Simulation summary

r2SCAN+rVV10 predicts that trigonal magnesium gallium sulfide (Mg2Ga2S5) (P-3m1) has a crystal density of 3.22 g/cm³, an energy above the convex hull of competing phases of 8 meV/atom and a cohesive energy Ec of 4.00 eV per atom. r2SCAN with spin–orbit coupling predicts that ZrVS4 (C2/m) has a m_orb(V) for M ∥ b of -0.023 Bohr magnetons. r2SCAN+D4 predicts that orthorhombic yttrium barium copper oxide has a ΔEf of -2.09 eV per atom. Experiment gives Ba2YCu3O7 (Pmmm) a formation enthalpy of -2660 kJ/mol (solution calorimetry). r2SCAN+U shifted to the HSE06 gap predicts that UAm3O7 (Cmcm) has a computed E_onset − Eg of 0.10 eV, an energy at which direct absorption first reaches 10 per micrometre of 2.54 eV, a direct absorption coefficient at 589 nm of 0.00 per μm and a theoretical maximum power conversion efficiency of a 0.5 μm thick solar cell from direct absorption of 16.4 %. r²SCAN predicts that orthorhombic hafnium titanium oxide (Hf2TiO6) (Pbcn) has a net spin moment of 0.00 Bohr magnetons per atom. r²SCAN predicts that the 121Sb Mössbauer parameters of orthorhombic RbNpSbO6 (Imma) has a Sb isomer shift relative to InSb of 8.38 mm/s, an eQV_zz(Sb) of 2.53 mm/s, an antimony electric field gradient (Vzz) of -5.76 ×10²¹ V/m² and a Sb-site field-gradient asymmetry parameter of 0.04. HSE predicts that tetragonal magnesium bismuth oxide (MgBi2O6) (P4_2/mnm) has a computed max. energy gap near EF of 1.707 eV and a computed energy of the lowest unoccupied state relative to the highest occupied state of 1.210 eV. Experiment gives it an optical gap of 1.61 eV (diffuse reflectance). r²SCAN gives orthorhombic lanthanum silver aluminum sulfide (La2AgAlS5) (Cmc2_1) a max. thickness-shear k² of 3.1 %, a highest transverse thin-film piezoelectric coefficient e31,f of 0.54 C/m2 and a maximum thin-film energy harvesting figure of merit of 1.7 GPa. r2SCAN+rVV10 predicts that HfTiCr4 (Pmma) (-4.5% uniaxial strain along [100]) has a volume of 13.6 A^3/atom. r²SCAN gives VS (P-6m2) a vanadium electric field gradient (Vzz) of 1.34 ×10²¹ V/m², a V-site field-gradient asymmetry parameter of 0.24, a V NQCC (absolute value) of 1.69 MHz, a maximum vanadium nuclear quadrupole resonance (NQR) frequency of 0.359 MHz, a sulfur electric field gradient (Vzz) of 0.33 ×10²¹ V/m² and a S-site field-gradient asymmetry parameter of 0.80. r2SCAN+rVV10 predicts that the bcc Na(100)/cubic LaN(100) interface (remark: this method failed a lab check: work of separation) has a W_sep of 0.463 J/m^2. r2SCAN+rVV10 predicts that triclinic C4H4O5N (P-1) has an effective hole mass along a direction 15 degrees from the crystallographic b axis of 4.5 m_e, an effective mass of holes in a direction inclined at 20° to [101] of 9.4 m_e and an effective mass of holes in a direction inclined at 19° to [11−1] of 34 m_e. r2SCAN+U and HSE06 predicts that monoclinic chromium tungsten oxide (CrWO3) (P2_1/c) has a highest infrared-active longitudinal optical mode frequency of 702 1/cm. HSE06 with spin–orbit coupling predicts that In0.3125Ga0.6875As/Al0.625Ga0.375As0.5625Sb0.4375 on In0.375Al0.625As(001) has a conduction band offset (Al0.625Ga0.375As0.5625Sb0.4375 relative to In0.3125Ga0.6875As) of 0.916 eV, a valence band offset (In0.3125Ga0.6875As relative to Al0.625Ga0.375As0.5625Sb0.4375) of -0.112 eV, a computed bandgap of In0.3125Ga0.6875As of 0.719 eV and a computed bandgap of Al0.625Ga0.375As0.5625Sb0.4375 of 1.52 eV. r²SCAN gives tetragonal cesium manganese arsenide (CsMn4As3) (P4/mmm) a volume of 23.8 A^3/atom. r2SCAN with HSE06 band edges predicts that Zr_Sm in cubic lead samarium aluminum oxide (Pb2SmAl3O8) (Pn-3m) (remark: further charges may be stable; The perfect crystal gains by a distortion that a defect or a carrier set off in another calculation, so it is probably unstable at 0 K, and these numbers are for the undistorted form) has a zero-phonon line (ZPL) for hole capture at q = 0 of 3.46 eV, a relaxation energy E_rel (hole capture, initial charge 0) of 1.04 eV, an avg. phonon energy (h⁺ capture at q = 0) of 38 meV, a lower bound on the HR factor for hole capture at charge 0 of 27.6, a classical NMP hole-capture barrier (initial charge state 0) of 1.41 eV and an emission peak energy for radiative hole capture in charge state 0 of 2.42 eV. r2SCAN+rVV10 predicts that monoclinic sodium calcium iodide (Na2Ca3I8) (C2/m) has a volume of 39.1 A^3/atom. HSE gives orthorhombic lanthanum uranium plutonium oxide (LaUPu2O8) (Pmmm) a computed band gap Eg of 1.48 eV. r2SCAN+U+rVV10 predicts that tetragonal Tl2MoSCl5 (I4mm) has a DOS effective mass md* of the conduction band of 4.8 m_e, a Nc at room temperature of 2.6e+20 per cm³, a gap to the next-higher conduction band in the same spin channel of 0.01 eV, a hole effective mass mh* of 1.7 m_e, a mh* (DOS) of 1.7 m_e and a VB effective density of states at room temperature of 5.4e+19 per cm³. HSE gives BaAl2O4 (C2) a computed minimum direct band gap of 5.804 eV. Measurements on BaAl2O4 (P63) find an optical gap of 6.5 eV (roughly, at 10 K, by ultraviolet excitation spectroscopy, on a powder). GGA-PBEsol gives β-Y2NCl3 a computed minimum direct band gap of 2.599 eV. r2SCAN, with independent particles gives Pu2Mo2C3 (C2/m) an Im(ñ) of the film at 193 nm of 2.24, a film refractive index at 193 nm of 1.94 and a thickness for OD 3 at 193 nm of 47 nm. r2SCAN+U+rVV10 predicts that KTl2MoCl6 (R-3m) has a formation energy relative to the convex hull of 24 meV/atom, a crystal density of 3.91 g/cm³ and a formation energy E_f calculated with spin–orbit coupling (SOC) of -1.402 eV per atom. r²SCAN gives monoclinic Ca-In-Sn compound Ca3InSn3 (C2/m) a N(EF) with SOC of 0.40 per eV per atom.